Simulation summary

Calculations on aluminum orthoarsenate [I4̄] with DFT-r2SCAN (remark: signs depend on the cell's orientation) yield a Pockels coefficient r63 of -1.21 pm/V, a Pockels coefficient r41 of -1.06 pm/V, a Pockels coefficient r13 of -0.87 pm/V and a Pockels coefficient r51 of -0.78 pm/V.

Calculations on KNaBe2F6 [C2/c] with DFT-r2SCAN yield a modulus of the sodium nuclear quadrupole coupling e²Qq/h of 2.79 MHz, a highest Na NQR frequency of 1.40 MHz, a Vzz(Be) of -0.43 ×10²¹ V/m², an asymmetry parameter of the electric field gradient at Be of 0.57, a modulus of the beryllium nuclear quadrupole coupling e²Qq/h of 0.544 MHz and a highest Be NQR frequency of 0.287 MHz.

Calculations on Nb₃Fe₈In [P3m1] with DFT-r2SCAN yield a bulk elastic modulus of 152 GPa.

With rVV10, we obtain for C₆H₆N₂O₂Te [P1̄] (at 0.5 GPa) (remark: doubtful) a harmonic average of the effective mass of holes over crystal directions of 2.039 m₀.

Calculations on In₈Ga₅Sn [I4̄] with DFT-r2SCAN yield a bare plasma frequency ωpl of 5.92 eV, an rms Fermi velocity ⟨v_F²⟩^(1/2) of 8.69 ×10⁵ m/s, a product of resistivity and mean free path of 13.3 ×10⁻¹⁶ Ω m², a minimum plasma energy ħω_p of 5.83 eV, a maximum plasma frequency of 6.10 eV and a ρλ along the most favorable axis of 12.7 ×10⁻¹⁶ Ω m².

Calculations on NaIn₂Bi [Cmcm] with r2SCAN+rVV10 yield a G of 7.2 GPa and a Young's modulus of elasticity of 20 GPa.

Calculations on Co at the Sc position in SrCuScSe₂S [Cmcm] (in the growth that favours it most) with r2SCAN with HSE06 band edges yield a formation energy E_f of the defect with charge 0 for a Fermi level at the top of the valence band of 1.60 eV, a formation energy E_f of the defect with charge -1 for a Fermi level at the top of the valence band of 1.68 eV and a formation energy E_f of the defect with charge -2 for a Fermi level at the top of the valence band of 3.31 eV.

With r2SCAN+rVV10, we obtain for Fd-3m MgAl2O4(100) on P42/nmc ZrO2(001) a minimum distance across the interface d_min of 1.81 Å.

Calculations on Y₂ScZr₃N₆ [C2/m] with DFT-r2SCAN yield a reflectance at a wavelength of 450 nm of 9 %, a reflectance at a wavelength of 550 nm of 55 %, a reflectance at a wavelength of 633 nm of 83 % and a reflectance at a wavelength of 650 nm of 84 %.

With DFT-r2SCAN, we obtain for LaAg2Al [Pnma] a L* (CIELAB colour) of 81, an a* of -1, a b* of 3 and a CIELAB chroma C* of 3.

Calculations on chalcopyrite silver gallium disulfide [I4̄2d] (temperature: 300) with DFT-PBEsol yield a κL in the highest-conductivity direction (BTE, PBEsol, 300 K) of 1.44 W/m-K, an average lattice thermal conductivity of the isotopically pure crystal at 300 K (BTE, PBEsol) of 1.39 W/m-K, a relative contribution of four-phonon processes to the scattering of heat-carrying modes at 300 K, from the Boltzmann transport equation with the PBEsol functional of 30.9 %, a phonon mean free path at 50% cumulative lattice thermal conductivity at 300 K (BTE, PBEsol) of 17.9 nm, a κ_lat (a axis, 300 K, PBEsol BTE) of 1.44 W/m-K and a κL along b at 300 K (BTE, PBEsol) of 1.44 W/m-K. Experimentally, AgGaS2 (I-42d) has a thermal conductivity of 1.5 W/(m K) (in the basal plane, 300 K).

With DFT-r2SCAN, we obtain for the (100) surface of FeCu2Al7 [P4/mnc] (ending in Cu over 2 Al) a surface energy per unit area of 1.76 J/m^2.

With r2SCAN+U, we obtain for CrV₂O₆ [P1̄] an effective mass of holes at 2° to the c-axis of 2.3 m₀ and an effective hole mass along a direction 14° from the a axis of 5.4 m₀.

With DFT (LDA), we obtain for BaSrAuAg [F4̄3m] an atomic volume of 27.8 Å^3/atom.

Calculations on TbMgNi [Cmcm] with DFT-r2SCAN yield a max. phonon frequency of 234 cm^-1, a first moment of the normalized phonon density of states of 136 cm^-1, a Debye temp. (from avg. phonon frequency) of 261 K, a width of the largest phonon bandgap of 0 cm^-1, a zero-point energy (ZPE) of 25.3 meV atom⁻¹ and a specific isochoric heat capacity cv at T = 298 K of 0.297 kJ/(kg K).

Calculations on Sr2BiScO6 [P21/c] (at 300 K) with DFT-r2SCAN yield an intragrain lattice thermal conductivity along a for a grain size of 100 nm of 2.5 W/m-K, a b-axis lattice thermal conductivity of a single 100 nm grain of 2.4 W/m-K and a phonon thermal conductivity in the c direction inside one 100 nm grain of 2.6 W/m-K.